r2SCAN meta-GGA run on Pr4Sc3Rh5O18 (P21) finished: static dielectric constant = 18.6
DFT (PBEsol) run on K4H3F (Pm-3m) finished: static dielectric constant = 7.5
r2SCAN meta-GGA run on NaLi2Sb (F-43m) finished: static dielectric constant = 38.8
r2SCAN meta-GGA run on RhSbAs (P21/c) finished: static dielectric constant = 34.8
DFT (PBE) run on Cu3TeS3Cl (R3m), (11-20) in-plane biaxial strain of -0.5% (remark: doubtful) finished: static dielectric constant = 13.6
PBE+D3(BJ) run on ordered AlAs0.5Sb0.5 (P-4m2) (remark: doubtful) finished: static dielectric constant = 12.6
r2SCAN+rVV10 run on Zn(OH)I (Cc) finished: static dielectric constant = 6.3
r2SCAN+rVV10 run on TlInSe2 (Fd-3m) finished: static dielectric constant = 34.3
DFT (PBE) run on rh-In2O3, (0001)-plane biaxial strain: +2%, cell clamped out of plane (remark: doubtful) finished: static dielectric constant = 15.7
DFT (PBEsol) run on half-Heusler TiNiGe (F-43m) finished: static dielectric constant = 27.8
r2SCAN meta-GGA run on V2O5 (C2) finished: static dielectric constant = 48.2 [experiment: V2O5 (Pmmn): static permittivity = 13.84]
DFT (PBEsol) run on hexagonal GeO2 finished: static dielectric constant = 6.4 [experiment: GeO2 (P42/mnm): static permittivity = 14.5 (single crystal, in the basal plane, infrared reflectance)]
r2SCAN meta-GGA run on Ca2TiSi3O10 (P-1) finished: static dielectric constant = 12.9
DFT (PBEsol) run on Ba2ZrSnO6 (P4/mmm), (100)-plane biaxial strain: +3%, cell clamped out of plane finished: static dielectric constant = 63.8
DFT (PBEsol) run on Cs4H3F (Pm-3m) finished: static dielectric constant = 11.1
r2SCAN+rVV10 run on KLaPdO3 (C2/m) finished: static dielectric constant = 13.2
r2SCAN meta-GGA run on Lu2(CN2)3 (R-3c) finished: static dielectric constant = 8.5
DFT (PBE) run on ordered Ga0.75Al0.25N (P3m1) finished: static dielectric constant = 10.2
r2SCAN meta-GGA run on 2H-WSe2 finished: static dielectric constant = 11.1 [experiment: static permittivity = 9 (along c)]
DFT (PBE) run on LaLuO3 (P3m1), [0001]–[1-100] shear strain: +2.25% finished: static dielectric constant = 23.5 [experiment: unstrained LaLuO3 (perovskite, Pnma): static permittivity = 22 (single crystal)]
r2SCAN+rVV10 run on Y2Te5O13 (P-1) finished: static dielectric constant = 13.4
r2SCAN+rVV10 run on LiCaYN2 (P3m1) finished: static dielectric constant = 22.0
r2SCAN meta-GGA run on CuZn2GaS4 (I-42m), +2% uniaxial strain along [001], other dimensions held finished: static dielectric constant = 9.3
r2SCAN meta-GGA run on PdZr3S6 (P31m) finished: static dielectric constant = 26.7